Simulation summary

Compound & Space group & System & Functional & Result & expt. \\
\hline
LuCuTe2 & P63mc & - & HSE & computed least direct gap 2.03 eV & - \\
SmCd3 & Fm-3m & - & r²SCAN & volume 23.2 Å³ per atom & - \\
Sc5Ti3C2 & P-3m1 & - & GGA-PBE & formation energy -0.34 eV per atom & - \\
Mo3Sb7 & Im-3m & - & r²SCAN & formation energy 0.00 eV per atom & - \\
paramelaconite (Cu₄O₃) & - & (001)-plane biaxial strain: +3.6%, cell clamped out of plane & DFT-LDA & computed band gap 0.00 eV & Cu4O3 (paramelaconite, I41/amd): optical gap 1.75 eV (298 K, approximate, sputtered film, direct allowed transition assumed, Tauc plot) \\
Ga₂AlAs₃ & P6₃mc, no. 186 & - & HSE06@PBE & computed smallest direct gap 1.196 eV & - \\
magnesite (MgCO₃) & R-3c, no. 167 & (0001) biaxial strain, ε = +0.5% & PET-MAD-S 1.6+D3(BJ) (machine-learned potential) & volume 9.2 Å³ per atom & unstrained MgCO3 (R-3c): volume 9.31 Å³/atom (297 K, diffraction) \\
KIF2 & P4/mmm & - & r²SCAN & density 3.39 g/cm³; energy above competing phases 142 meV/atom; cohesive energy 2.83 eV/atom & - \\
RbZrSe₂ & R-3m, no. 166 & - & r²SCAN+rVV10 & volume 26.4 Å³ per atom & - \\
ZnO & F-43m & - & PBE0@PBE & computed band gap 3.16 eV & band gap 3.27 eV (zinc blende) \\
GaGe₂Te & R3m, no. 160 & - & HSE & computed least direct gap 0.85 eV & - \\
schafarzikite-type NiSb₂O₄ & - & - & r²SCAN & density 5.79 g/cm³; energy above competing phases -21 meV/atom; cohesive energy 4.38 eV/atom & - \\
Mg2AlV2O6 & C2/m & - & r²SCAN+rVV10 & density 4.29 g/cm³; cohesive energy 5.95 eV/atom; states at Fermi level 0.484 per eV per atom & - \\
HfZr3N4 & P-6m2 & - & PET-MAD-S 1.6 (machine-learned potential) & elastic constant C44 144.4 GPa; Poisson's ratio (Hill average) 0.209; longitudinal speed of sound in a polycrystal 7.214 km/s; transverse speed of sound in a polycrystal 4.375 km/s; elastic Debye temperature 630.4 K & - \\
ZnSiN₂ & R-3m, no. 166 & - & GGA-PBE & static dielectric constant 53.6 & - \\
Al₃P₂Sb & P3m1, no. 156 & - & DFT-LDA & computed band gap 0.20 eV & - \\